{"compound": "triclinic CdCrO3(SO4)", "space_group": "P-1, #2", "method": "DFT-r2SCAN", "incompressibility [GPa]": 11}
{"compound": "rhombohedral Sb", "space_group": "R-3m", "system": "-2.25% biaxial strain in the (10-10) plane", "method": "PBE+D4", "direction-averaged ωp [eV]": 3.812, "bulk resistivity × MFP, directional mean [10⁻¹⁶ Ω m²]": 36.63, "total energy per atom referenced to zero strain [meV atom⁻¹]": 6.550, "average in-plane stress (tensile positive) [GPa]": -1.713}
{"compound": "tetragonal AlAg intermetallic", "space_group": "P4/mmm, #123", "method": "PET-OMAD-S (machine-learned potential)", "volume [Å^3/atom]": 16.1, "lab value": "AlAg (R-3m): volume = 17.18 Å³/atom (diffraction)"}
{"compound": "trigonal K3Sb4As3", "space_group": "P-3, #147", "method": "DFT-PBE", "E_form [eV/atom]": -0.29}
{"compound": "triclinic Mg4Hf2SiGeN8", "space_group": "P1, #1", "method": "SevenNet-l3i5 (machine-learned potential)", "isotropic shear modulus μ (Hill approximation) [GPa]": 60.18, "VRH-averaged elastic modulus E [GPa]": 158.0, "Voigt-Reuss-Hill Poisson ratio ν_VRH": 0.313, "polycrystalline P-wave velocity [km/s]": 6.437, "aggregate shear-wave velocity VS [km/s]": 3.359, "θD from the mean sound velocity [K]": 476.1}
{"compound": "hcp Re", "space_group": "P63/mmc", "system": "+3% biaxial strain in the (10-10) plane", "method": "DFT-PBE", "volume [Å^3/atom]": 15.5, "lab value": "unstrained Re (P63/mmc): volume = 14.71 Å³/atom (diffraction)"}
{"compound": "orthorhombic CsPbBr3", "space_group": "Pnma, #62", "method": "DFT-r2SCAN", "ion-clamped dielectric constant (r²SCAN)": 4.09}
{"compound": "NiAs-type PtBi", "method": "r²SCAN+rVV10", "solar absorptivity of a planar surface [%]": 29, "volume-normalized absorption cross-section of a small spherical particle in water, averaged over λ = 400–700 nm [μm² per μm³]": 17.0}